Computed values

- perovskite KMgF3 in Pm-3m, K on Mg's site: HSE06 (remark: further charges may be stable) transition level ε(0/1-) measured from the VBM 1.38 eV, transition level ε(0/1-) measured down from the CBM 8.23 eV
- pyroxene NaMnGe2O6: HSE06 largest unsigned sphere-projected magnetic moment among manganese sites 3.35 μB [lab value: ordered moment 1.92 μB (for Mn, 3 K, neutron powder diffraction)]
- cubic Fe4N(100)/orthorhombic antiperovskite Ba3GeO(010) junction: r2SCAN+rVV10 (remark: this method failed a lab check: work of separation) work of separation 1.29 J m-2
- PbMnO(BO3) in Pnma: r2SCAN+U nearest-neighbour bond length d(B–O) 1.36 Å, nearest-neighbour bond length d(Mn–O) 1.89 Å, nearest-neighbour bond length d(Pb–O) 2.37 Å
- MgSn(SO4)3 in R3c: r2SCAN average partial charge on magnesium by Bader partitioning 1.81 e, average partial charge on tin by Bader partitioning 2.80 e, average partial charge on sulfur by Bader partitioning 4.15 e, average partial charge on oxygen by Bader partitioning -1.42 e
- Sb3Se4 in R-3m, (10-11) surface plane, Se-terminated, with Sb, Se and Sb beneath: r2SCAN+rVV10 tensile surface stress τ averaged over in-plane directions 0.7 N/m
- ScHf2N3 in P-3m1: the Boltzmann equation for a metal (on r2SCAN's electron-phonon coupling, with PBEsol's spin-orbit correction) conduction-electron mean free path at 300 K calculated with r2SCAN plus any correction for spin-orbit interaction 6.7 nm, r2SCAN electron-phonon resistivity at 300 K, SOC-corrected where applicable 15.07 micro-ohm cm, r2SCAN square-wire resistivity ρ (w = 8 nm, T = 300 K, any SOC correction included) 24.9 micro-ohm cm, electron transport relaxation time τtr at 300 K (Drude model, r2SCAN, incl. any SOC correction) 6.5 fs, resistivity anisotropy ρ_max/ρ_min (r2SCAN, with any spin-orbit correction) 1.14, ρph(300 K) along the best-conducting direction (r2SCAN, SOC-corrected where applicable) 14.46 micro-ohm cm
- Ca3Ni4Si4 in I-43m: r2SCAN calculated density 4.25 g/cm³, signed distance to the hull of all other phases (positive above) 6 meV/atom, cohesive energy (E_coh) 4.57 eV per atom, density of states at the Fermi level 0.60 per eV per atom
- Pb0.756Ca0.244Se in Fm-3m, disordered solid solution: HSE06 bandgap calculated with spin–orbit coupling (SOC) 1.08 eV
- Mg2SiTeSe3 in Cm: r2SCAN electron effective mass 0.76 m0
- MgZrAg in P4/nmm, (110) surface plane, 11.6 Å film: rMS-RPBEl N(E) within ~0.2 eV of EF 0.735 states/eV per atom
- Cs3InSbAs in Ima2, (011) surface plane: r2SCAN+rVV10 surface energy 0.3 J m-2
- Zr2CuSb3 in P-4m2: PBEsol bulk modulus 104 GPa
- Ba2IrAu in R3m: PBEsol calculated E_gap 0.0 eV
- Sr3ReH7 in P63/mmc: r2SCAN average partial charge on strontium by Bader partitioning 1.47 e, average partial charge on rhenium by Bader partitioning 0.06 e, average partial charge on hydrogen by Bader partitioning -0.64 e
- Pd13Ga5 in C2/m: r2SCAN E_form -0.6 eV per atom
- Na2RuO3 in C2/c: r2SCAN centroid of the Na-projected phonon DOS 233 cm⁻¹, centroid of the Ru-projected phonon DOS 243 cm⁻¹, centroid of the O-projected phonon DOS 431 cm⁻¹
- ordered Mg0.5Zn0.5In in P4/mmm: r2SCAN+rVV10 cell volume per atom 21 A^3/atom
- Ba4Nb2TeO12 in R3m, K_Ba defect, site 3a at 0 0 0.15, in the growth that favours it most: r2SCAN with HSE06 band edges (remark: further charges may be stable) formation energy at the VBM for charge state +1 2.19 eV, formation energy at the VBM for charge state 0 1.66 eV, formation energy at the VBM for charge state -1 2.57 eV
- InNbF6 in Fm-3m, (110) surface plane, terminated by 2 F, with InNbF2 beneath, from the bulk band edges: r2SCAN surface electron affinity χ 4.3 eV
- ScCuCoGa in F-43m: LAK (remark: doubtful: a missing or small moment may come from starting with too little spin, or none) N(E) within ~0.2 eV of EF 0.770 states/eV per atom, average band velocity magnitude at EF 3.575 10⁵ m/s
- SnPN3 in P21: HSE06 a-axis lattice thermal conductivity at 300 K (BTE, HSE06) 11.32 W m⁻¹ K⁻¹, κ_lat along the b axis at 300 K from the phonon Boltzmann equation in HSE06 15.71 W m⁻¹ K⁻¹, lattice thermal conductivity along the c axis at 300 K (BTE, HSE06) 12.05 W m⁻¹ K⁻¹, κ-weighted median phonon MFP (HSE06, BTE, 300 K) 175.2 nm, isotropic average of κl at 300 K in the absence of isotopic disorder (HSE06 Boltzmann transport calculation) 13.72 W m⁻¹ K⁻¹, proportion of heat-carrying phonon scattering due to 4-phonon interactions at 300 K (Peierls-Boltzmann equation, HSE06 hybrid functional) 9.2 %
- Cu2Ge in P4/nmm: r2SCAN calculated density 8.142 g/cm³, average nearest-neighbor distance ⟨dNN⟩ 2.465 Å, cell parameter a 3.698 Å, length of lattice vector c 5.957 Å, minimum pair distance r_min around Cu sites 2.419 Å
- ilmenite-type NaMgCl3: r2SCAN static dielectric constant 6
- CoNi2 in C2/m: r2SCAN resistivity–mean free path product along the worst axis 10.2 ×10⁻¹⁶ Ω m², current spin polarisation P 69 %
- Li2HgBi in Fm-3m: r2SCAN+rVV10 intraband plasma frequency for a-axis polarisation 6.67 eV, ωp (E ∥ b) 6.67 eV, plasma frequency ωp along c 6.67 eV, ħω_p (largest principal component) 6.67 eV
- GeS/MoSi2N4 vdW heterojunction: r2SCAN+rVV10 binding energy between the layers 19.2 meV/Å², interface spacing 3.35 Å, potential step due to the interface dipole 0.141 eV
- Ni2AlO4 in Fd-3m: r2SCAN site-projected magnetic moment of Ni 1.34 μB, site-projected magnetic moment of O 0.05 μB
- VF4 in C2/m: r2SCAN+U+rVV10 net magnetic moment μ 0.2 μ_B/atom
- Zr5Cd4SnB8 in R3m: PBEsol cell volume per atom 14 A^3/atom
- La2PtSn4 in Amm2: r2SCAN plasma frequency 3.61 eV, rms Fermi velocity ⟨v_F²⟩^(1/2) 5.95 ×10⁵ m/s, bulk resistivity × electron mean free path 23.7 ×10⁻¹⁶ Ω m², minimum plasma frequency 2.72 eV, largest intraband plasma frequency 4.01 eV, ρ × λ (best axis) 19.1 ×10⁻¹⁶ Ω m²
- AlB2N3 in P3m1, +2% biaxial strain in the (11-20) plane: PBEsol minimum optical phonon frequency ω_min at the Γ point (imaginary modes negative) 235.1 cm⁻¹, average κL at 300 K 85.94 W m⁻¹ K⁻¹, lattice thermal conductivity perpendicular to the c axis at 300 K 96.94 W m⁻¹ K⁻¹, c-axis κ_lat at 300 K 63.95 W m⁻¹ K⁻¹, mean κ_lat of the monoisotopic crystal at T = 300 K 90.78 W m⁻¹ K⁻¹